CoInGa2 [Cmcm]
functional: r²SCAN
remark: metallic, and in good metals electrons carry most of the heat
ratio of bulk to shear moduli (K/G): 2.23
longitudinal speed of sound: 4.47 km/s
shear-wave speed c_s: 2.37 km/s
Debye sound velocity v_D: 2.65 km/s
Debye temp.: 313 K
minimum lattice thermal conductivity: 0.81 W/mK

ordered YNi2Ge1.5Si0.5 [P-4m2, #115]
functional: r²SCAN
remark: metallic, and in good metals electrons carry most of the heat
ratio of bulk to shear moduli (K/G): 2.27
longitudinal speed of sound: 5.58 km/s
shear-wave speed c_s: 2.94 km/s
Debye sound velocity v_D: 3.28 km/s
Debye temp.: 393 K
minimum lattice thermal conductivity: 1.0 W/mK

C12H12N2O3S [P-1, #2]
functional: r2SCAN+rVV10
ratio of bulk to shear moduli (K/G): 2.05
longitudinal speed of sound: 3.82 km/s
shear-wave speed c_s: 2.08 km/s
Debye sound velocity v_D: 2.32 km/s
Debye temp.: 325 K
minimum lattice thermal conductivity: 0.99 W/mK

Ca4InO5 [I4/m, #87]
functional: r²SCAN
remark: metallic, and in good metals electrons carry most of the heat
ratio of bulk to shear moduli (K/G): 1.76
longitudinal speed of sound: 6.98 km/s
shear-wave speed c_s: 3.97 km/s
Debye sound velocity v_D: 4.42 km/s
Debye temp.: 545 K
minimum lattice thermal conductivity: 1.4 W/mK

Sr3B6O11F2 [P2_1, #4]
functional: r²SCAN
ratio of bulk to shear moduli (K/G): 1.88
longitudinal speed of sound: 6.52 km/s
shear-wave speed c_s: 3.63 km/s
Debye sound velocity v_D: 4.05 km/s
Debye temp.: 541 K
minimum lattice thermal conductivity: 1.5 W/mK

C16H16N2O4Zn [P2/c, #13]
functional: r2SCAN+rVV10
ratio of bulk to shear moduli (K/G): 3.97
longitudinal speed of sound: 3.28 km/s
shear-wave speed c_s: 1.43 km/s
Debye sound velocity v_D: 1.61 km/s
Debye temp.: 221 K
minimum lattice thermal conductivity: 0.73 W/mK

LiFePtO4 [Imma, #74]
functional: r2SCAN+U
ratio of bulk to shear moduli (K/G): 2.10
longitudinal speed of sound: 5.34 km/s
shear-wave speed c_s: 2.88 km/s
Debye sound velocity v_D: 3.22 km/s
Debye temp.: 430 K
minimum lattice thermal conductivity: 1.2 W/mK

SrIr2Sn2 [P4/nmm, #129]
functional: r²SCAN
remark: metallic, and in good metals electrons carry most of the heat
ratio of bulk to shear moduli (K/G): 3.29
longitudinal speed of sound: 3.92 km/s
shear-wave speed c_s: 1.82 km/s
Debye sound velocity v_D: 2.05 km/s
Debye temp.: 217 K
minimum lattice thermal conductivity: 0.53 W/mK

V2Ir3Pt [Cmmm]
functional: r²SCAN
remark: metallic, and in good metals electrons carry most of the heat
ratio of bulk to shear moduli (K/G): 1.81
longitudinal speed of sound: 5.53 km/s
shear-wave speed c_s: 3.12 km/s
Debye sound velocity v_D: 3.47 km/s
Debye temp.: 429 K
minimum lattice thermal conductivity: 1.1 W/mK

Ca6ZnGa [I4/mmm, #139]
functional: r²SCAN
remark: metallic, and in good metals electrons carry most of the heat
ratio of bulk to shear moduli (K/G): 1.39
longitudinal speed of sound: 4.55 km/s
shear-wave speed c_s: 2.76 km/s
Debye sound velocity v_D: 3.05 km/s
Debye temp.: 282 K
minimum lattice thermal conductivity: 0.54 W/mK

NiSc2N2 [I4/mmm, #139]
functional: r²SCAN
remark: metallic, and in good metals electrons carry most of the heat
ratio of bulk to shear moduli (K/G): 1.61
longitudinal speed of sound: 8.28 km/s
shear-wave speed c_s: 4.83 km/s
Debye sound velocity v_D: 5.36 km/s
Debye temp.: 703 K
minimum lattice thermal conductivity: 1.9 W/mK

HfMnRuRh [F-43m, #216]
functional: r²SCAN
remark: metallic, and in good metals electrons carry most of the heat
ratio of bulk to shear moduli (K/G): 2.17
longitudinal speed of sound: 5.13 km/s
shear-wave speed c_s: 2.74 km/s
Debye sound velocity v_D: 3.06 km/s
Debye temp.: 365 K
minimum lattice thermal conductivity: 0.95 W/mK

SrSn3S4 [Pm, #6]
functional: r2SCAN+rVV10
ratio of bulk to shear moduli (K/G): 1.68
longitudinal speed of sound: 3.95 km/s
shear-wave speed c_s: 2.28 km/s
Debye sound velocity v_D: 2.53 km/s
Debye temp.: 258 K
minimum lattice thermal conductivity: 0.56 W/mK

NbPt6Ag [P4/mmm]
functional: r²SCAN
remark: metallic, and in good metals electrons carry most of the heat
ratio of bulk to shear moduli (K/G): 2.94
longitudinal speed of sound: 4.38 km/s
shear-wave speed c_s: 2.12 km/s
Debye sound velocity v_D: 2.38 km/s
Debye temp.: 283 K
minimum lattice thermal conductivity: 0.77 W/mK

HfCo2SiB [I4mm, #107]
functional: r²SCAN
remark: metallic, and in good metals electrons carry most of the heat
ratio of bulk to shear moduli (K/G): 1.59
longitudinal speed of sound: 6.60 km/s
shear-wave speed c_s: 3.86 km/s
Debye sound velocity v_D: 4.28 km/s
Debye temp.: 565 K
minimum lattice thermal conductivity: 1.6 W/mK

As8Te3 [R-3m, #166]
functional: r2SCAN+rVV10
remark: metallic, and in good metals electrons carry most of the heat
ratio of bulk to shear moduli (K/G): 1.52
longitudinal speed of sound: 3.54 km/s
shear-wave speed c_s: 2.09 km/s
Debye sound velocity v_D: 2.32 km/s
Debye temp.: 238 K
minimum lattice thermal conductivity: 0.51 W/mK

CoPt5 [C2/m]
functional: r²SCAN
remark: metallic, and in good metals electrons carry most of the heat
ratio of bulk to shear moduli (K/G): 2.77
longitudinal speed of sound: 4.37 km/s
shear-wave speed c_s: 2.16 km/s
Debye sound velocity v_D: 2.42 km/s
Debye temp.: 294 K
minimum lattice thermal conductivity: 0.80 W/mK

palladium ditelluride [Pa-3, #205]
functional: r²SCAN
remark: metallic, and in good metals electrons carry most of the heat
ratio of bulk to shear moduli (K/G): 3.15
longitudinal speed of sound: 3.65 km/s
shear-wave speed c_s: 1.72 km/s
Debye sound velocity v_D: 1.94 km/s
Debye temp.: 198 K
minimum lattice thermal conductivity: 0.47 W/mK
experiment: PdTe2 (trigonal CdI2 type, P-3m1): Debye temperature = 202 K (single crystal, calorimetric, thermal relaxation calorimetry)

Ag3Ni3PtO8 [C2/m, #12]
functional: r2SCAN+U
remark: metallic, and in good metals electrons carry most of the heat
ratio of bulk to shear moduli (K/G): 4.11
longitudinal speed of sound: 4.67 km/s
shear-wave speed c_s: 2.00 km/s
Debye sound velocity v_D: 2.26 km/s
Debye temp.: 289 K
minimum lattice thermal conductivity: 0.89 W/mK

Fe3SnGe [R-3m, #166]
functional: r²SCAN
remark: metallic, and in good metals electrons carry most of the heat
ratio of bulk to shear moduli (K/G): 1.84
longitudinal speed of sound: 4.55 km/s
shear-wave speed c_s: 2.55 km/s
Debye sound velocity v_D: 2.84 km/s
Debye temp.: 341 K
minimum lattice thermal conductivity: 0.87 W/mK

WRh3Zn2 [P4/mmm, #123]
functional: r²SCAN
remark: metallic, and in good metals electrons carry most of the heat
ratio of bulk to shear moduli (K/G): 2.24
longitudinal speed of sound: 5.37 km/s
shear-wave speed c_s: 2.84 km/s
Debye sound velocity v_D: 3.18 km/s
Debye temp.: 395 K
minimum lattice thermal conductivity: 1.1 W/mK

Mg3Ti4(PO4)6 [P-1, #2]
functional: r2SCAN+U
ratio of bulk to shear moduli (K/G): 1.88
longitudinal speed of sound: 7.74 km/s
shear-wave speed c_s: 4.32 km/s
Debye sound velocity v_D: 4.80 km/s
Debye temp.: 637 K
minimum lattice thermal conductivity: 1.8 W/mK

La3IrS2 [I4/mmm]
functional: r2SCAN+rVV10
remark: metallic, and in good metals electrons carry most of the heat
ratio of bulk to shear moduli (K/G): 2.14
longitudinal speed of sound: 4.24 km/s
shear-wave speed c_s: 2.27 km/s
Debye sound velocity v_D: 2.54 km/s
Debye temp.: 256 K
minimum lattice thermal conductivity: 0.56 W/mK

Na3VO3S [R3c]
functional: r²SCAN
ratio of bulk to shear moduli (K/G): 2.17
longitudinal speed of sound: 4.95 km/s
shear-wave speed c_s: 2.64 km/s
Debye sound velocity v_D: 2.95 km/s
Debye temp.: 350 K
minimum lattice thermal conductivity: 0.90 W/mK